Simulation summary

formula; symmetry; case; method; remark; result; experimental value
monoclinic KSbS2; P21/c; -; HSE06 with spin-orbit coupling; -; "difference between the direct and fundamental band gaps (HSE06+SOC) 0.00 eV; spin–orbit lowering of the HSE06 gap E_g 0.01 eV"; -
Ra2FeGeO6; P21; -; r2SCAN; -; E_f -2.25 eV per atom; -
hexagonal WMoTe4; P-6m2; -; HSE06+D3; -; E_f -0.16 eV per atom; -
cubic CsTaCl6; F-43m; -; r2SCAN; -; net magnetic moment μ 0.00 μ_B/atom; -
rhombohedral Co2Cr3O8; R-3m; -; r2SCAN; -; "maximum local moment m_max 2.62 μ_B; saturation magnetisation μ_0M_s 0.00 T; magnetic energy difference ΔE = E_other − E_FM (lowest-energy other order) -177 meV per magnetic atom"; -
B2NAs; P-4m2; -; PBEsol; without LO-TO splitting; highest phonon wavenumber at q = 0 (without LO–TO splitting) 836 1/cm; -
TaTiCo4Al2; P4/mmm; 1 + 1 superlattice; PBE; doubtful; "highest spin moment of any atom 0.000 μ_B; spin polarization near the Fermi level 2.74 %"; -
ZrS; P4/nmm; -; PBEsol; -; compression modulus 139 GPa; -
orthorhombic La3Sc; Imm2; -; r2SCAN+D3(BJ)-ATM; -; computed band-gap energy 0.00 eV; -
Mo; -; -; r2SCAN; -; volume per atom 15.6 Å^3/atom; volume = 15.59 Å³/atom (diffraction)
orthorhombic RbAuC4; Fmmm; -; r2SCAN+rVV10; -; "transparency bandwidth above the lowest plasmon energy 0.39 eV; bandwidth of hyperbolic dispersion 0.85 eV; C* value in CIELAB colour space 12; L* 54; a* -11; b* (yellowness/blueness) -4"; -
monoclinic KAgCuO4; C2/m; -; r2SCAN; -; net magnetic moment μ 0.14 μ_B/atom; -
tetragonal TlFeS2; I-4m2; -; r2SCAN+rVV10; -; "VB1–VB2 splitting at the VBM 0.36 eV; closest approach in energy of the next band to the lowest conduction band in the vicinity of the CBM 0.13 eV; smallest separation ΔE_min to the next band for near-edge hole states 0.25 eV"; -
tetragonal Hf3TiN4; P4/mmm; -; PBEsol; -; compression modulus 285 GPa; -
Bi3SbS3Te3; -; sheet, +2% biaxial strain in its plane; PBE+D3; doubtful; directionally averaged hole effective mass (harmonic mean) 1.157 m_e; -
alpha-PbF2; Pnma; -; r2SCAN+rVV10; -; "crystallographic density D_x 8.72 g/cc; decomposition energy (negative if stable) -187 meV per atom; cohesive energy 4.22 eV per atom"; density = 8240 kg/m³ (orthorhombic, 298 K), cohesive energy = 244.2 kcal/mol, or 3.53 eV per atom (PbCl2 type)
orthorhombic Na2S2O3; Pnma; -; r2SCAN; -; net magnetic moment μ 0.00 μ_B/atom; -
rock-salt SrS; Fm-3m; -0.75% (001) biaxial strain; PBEsol; -; "directionally averaged hole effective mass (harmonic mean) 0.497 m_e; Hill-averaged shear modulus G_H 35.51 GPa; Young's modulus (Voigt–Reuss–Hill average) 88.02 GPa; strain-induced change in total energy 1.361 meV per atom; ⟨σ_∥⟩ (tension positive) -1.071 GPa"; -
monoclinic Cr(SO4)(OH); Cc; -; PBE; -; volume per atom 10.9 Å^3/atom; -
monoclinic Na2Be(N3)N; P21/c; -; r2SCAN; -; computed band-gap energy 0.93 eV; -
rutile SnO2; P42/mnm; uniaxially strained by -1% along [001]; PBEsol; -; "frequency of the lowest Γ-point optical mode (negative values denote imaginary frequencies) 100.2 1/cm; average κ_L at 300 K 39.91 W m-1 K-1; in-plane (⊥ c) lattice thermal conductivity at 300 K 32.70 W m-1 K-1; c-axis phonon thermal conductivity κ_ph at T = 300 K 54.32 W m-1 K-1; directionally averaged lattice thermal conductivity at 300 K without isotope scattering 42.18 W m-1 K-1"; "unstrained SnO2 (P42/mnm): thermal conductivity = 30.3 W/(m K) (ceramic, 311 K, 98% SnO2, bulk density 6.62 g/cm3), thermal conductivity = 98 W/(m K) (along c, 300 K); unstrained SnO2 (rutile, P42/mnm): thermal conductivity = 55 W/(m K) (in the basal plane)"
LiMgGaH6; P1; -; PBEsol; -; net magnetic moment μ 0.00 μ_B/atom; -
SrP2N4; Ima2; -; r2SCAN; -; volume per atom 12.4 Å^3/atom; -
cubic Mg4TeSe3; P-43m; As_Se, substitution level 1/12; MACE-MPA-0 (machine-learned potential); -; substitutional energy 1.85 eV; -